PET-OMAD-S (machine-learned potential) gives Al3N2As (space group I-4m2) (-0.75% biaxial strain in the (001) plane) a volume of 13.7 A^3/atom. In the lab, Co1 S1 (β, P63/mmc) shows a formation enthalpy of -19.8 kcal/mol (298 K). r2SCAN+rVV10 gives Co1 S1 (space group P4/nmm, no. 129) a formation energy per atom of -0.36 eV/atom. r2SCAN+U predicts that Sr2FeHfO6 (space group Fm-3m) has a Sr 4d projected DOS at the Fermi level (states/eV per Sr atom) of 0.002, a Fe 3d projected DOS at the Fermi level (states/eV per Fe atom) of 0.28, a Hf 5d projected DOS at the Fermi level (states/eV per Hf atom) of 0.034 and an O 2p projected DOS at the Fermi level (states/eV per O atom) of 0.15. r2SCAN gives Ag1 Sn2 Y1 (space group P4/mmm, no. 123) a minimum optical phonon frequency ω_min at the Γ point (imaginary modes negative) of 58.36 1/cm. PBEsol gives Cu3 Pd1 Pt2 (space group P4/mmm, no. 123) a (ρλ)_ab of 6.680 10⁻¹⁶ Ω m², a ρ0λ along c of 10.60 10⁻¹⁶ Ω m², a Hill-averaged Poisson ratio of 0.367, a longitudinal wave speed cL in a polycrystal of 4.513 km/s, a shear sound speed (polycrystalline) of 2.066 km/s and a θD^el of 293.5 K. Experiment gives Pd2 Si1 (P-62m) a volume of 13.94 Å³/atom (diffraction). AM05 gives Pd2 Si1 (space group P6̄2m, no. 189) a volume of 13.8 A^3/atom. r2SCAN gives As4 Cd1 Ga4 Se1 (space group R3m, no. 160) a splitting of the top two valence bands of 0.00 eV. HSE06+D3 predicts that Br1 H3 Si1 (space group Cmc2₁, no. 36) (at 1 GPa) has a minimum optical phonon frequency ω_min at the Γ point (imaginary modes negative) of 45.07 1/cm. HSE06 predicts that a Br dopant on a Te site (Br_Te) in Ba1 Te2 (space group I4/mcm, no. 140) has a (+/0) donor level above the valence band of 0.14 eV, a (+/0) donor level below the conduction band of 0.98 eV, a (0/-) acceptor level above the valence band of 0.33 eV and a (0/-) acceptor level below the conduction band of 0.79 eV. HSEsol gives Co3 Fe1 Ni8 (space group P3̄1m, no. 162) a magnetization M of 1.25 μB per atom. r2SCAN predicts that La5 Sn5 Zn2 (space group C2/m, no. 12) has a lightness (L*) of 75, an a* of 2, a colour coordinate b* of 2 and a metric chroma C*ab of 3. LAK gives In1 Nb3 (space group Cmmm, no. 65) (remark: doubtful: it includes the strain energy of another functional's geometry) a formation energy per atom of 0.02 eV/atom. r2SCAN predicts that Au1 Ba2 Cu1 O4 (space group P4/mmm, no. 123) has a compression modulus of 76 GPa. r2SCAN+U+rVV10 gives Br6 Cr1 Rb2 Sn1 (space group I4/mmm, no. 139) an absolute value of the spin moment μS at the Cr site (SOC included) of 3.59 μB. r2SCAN+rVV10 with HSE06 band edges gives In vacancy in CuInGeSe4 (space group I-4) (remark: further charges may be stable) a number of unpaired electrons per defect of charge -1 of 0.00, a number of unpaired electrons per defect of charge -2 of 1 and a number of unpaired electrons per defect of charge -3 of 0.00. r2SCAN predicts that Ag1 Ca4 Pd1 Pt2 (space group R3̄m, no. 166) has an elastic modulus c11 of 104 GPa, an elastic modulus c12 of 47.4 GPa, an elastic modulus c13 of 44.0 GPa, an elastic modulus c33 of 108 GPa, an elastic modulus c44 of 26.8 GPa and an elastic modulus c14 of -2.4 GPa. HSE06 gives a Dy dopant on a Cd site (Dy_Cd) in Cd1 Mg6 O8 Zn1 (space group P4/mmm, no. 123) (remark: further charges may be stable; 4f levels left out) a (+/0) donor level above the valence band of 2.94 eV and a (+/0) donor level below the conduction band of 0.02 eV. LDA predicts that HfRhIrSn (space group F-43m) has a volume of 16.5 A^3/atom. r2SCAN+rVV10 gives melt-quenched amorphous 83SiO₂·10.5P₂O₅·6.4Li₂O (remark: a learned potential made the glass) a dielectric constant (electronic part) of 2.17 and a static dielectric constant of 4.30. HSE06 + SOC gives hole carriers in cubic RbCdF₃ a peak thermoelectric power factor per relaxation time at 300 K of 35 ×10¹⁰ W/(m K² s), a peak thermoelectric power factor per relaxation time at 600 K of 64 ×10¹⁰ W/(m K² s) and a peak thermoelectric power factor per relaxation time at 900 K of 89 ×10¹⁰ W/(m K² s). PBEsol+DMFT gives a two-dimensional structure of CdI2-type CoBr₂ (2 layers thick) a largest long-lived d-shell local moment in the paramagnetic state of 2.879 μB and a maximum equal-time d-shell moment of 2.901 μB. r2SCAN with HSE06 band edges gives N on Te's site in Cu2ZnSiTe2S2 (space group C2) (in the growth that favours it most) a ΔEf(q = 0) with the Fermi energy at the VBM of 3.54 eV and a ΔEf(q = -1) with the Fermi energy at the VBM of 3.62 eV. r2SCAN+rVV10 predicts that C2H4O2N2 (space group P21/c) has a mean on-site interatomic force constant (IFC) for C of 929 N/m, a mean on-site interatomic force constant (IFC) for H of 223 N/m, a mean on-site interatomic force constant (IFC) for O of 436 N/m and a mean on-site interatomic force constant (IFC) for N of 832 N/m. TASK predicts that CaGeTe2 (space group P4/mmm) has an orientationally averaged effective hole mass (harmonic average) of 0.071 m_e.